At the r2SCAN level, Hf2Pd intermetallic [I4/mmm] (+0.5% biaxial strain in the (001) plane) shows an average volume per atom of 19.3 Å³ per atom. In the lab, unstrained Hf2Pd (I4/mmm) shows a volume of 19.48 Å³/atom (diffraction).
According to PBE, tetragonal PdO [P42/mmc] (at 15 GPa) has an average volume per atom of 12.0 Å³ per atom. Measurements on PdO (P42/mmc) at ambient pressure find a volume of 12.23 Å³/atom (diffraction).
At the r2SCAN level, WO3 (tungsten oxide) [P63cm] shows an average volume per atom of 15.1 Å³ per atom. Experiment gives WO3 (P21/c) a volume of 13.24 Å³/atom (diffraction).
At the r2SCAN+rVV10 level, YHfSb (yttrium hafnium antimonide) [P4/nmm] shows an average volume per atom of 24.8 Å³ per atom.